Measured properties

[experimental] C3H2O (C2/c, Z = 16, diffraction): unit cell volume = 931.9 Å³, or 9.71 Å³ per atom
[experimental] TiFe2 (C14, P63/mmc, Z = 4): unit cell volume = 155.2 Å³, or 12.93 Å³ per atom
[experimental] LiF (Fm-3m, Z = 4, single crystal, from 2d of (200)): unit cell volume = 65.35 Å³, or 8.17 Å³ per atom
[experimental] CdAl2Se4 (I-4, Z = 2): unit cell volume = 349.2 Å³, or 24.95 Å³ per atom
[experimental] C9H5BrO2 (P21, Z = 2, 193 K, diffraction): unit cell volume = 384.5 Å³, or 11.31 Å³ per atom
[experimental] Mg(OH)2 (C6 type (CdI2), P-3m1, Z = 1): unit cell volume = 40.68 Å³, or 8.14 Å³ per atom
[experimental] K2LiCoF6 (cubic elpasolite, Fm-3m, 40 atoms per cell): unit cell volume = 511 Å³, or 12.78 Å³ per atom
[experimental] RbPbCO3F (P-6m2, 7 atoms per cell, single crystal, 213 K, single-crystal X-ray diffraction): unit cell volume = 119.6 Å³, or 17.08 Å³ per atom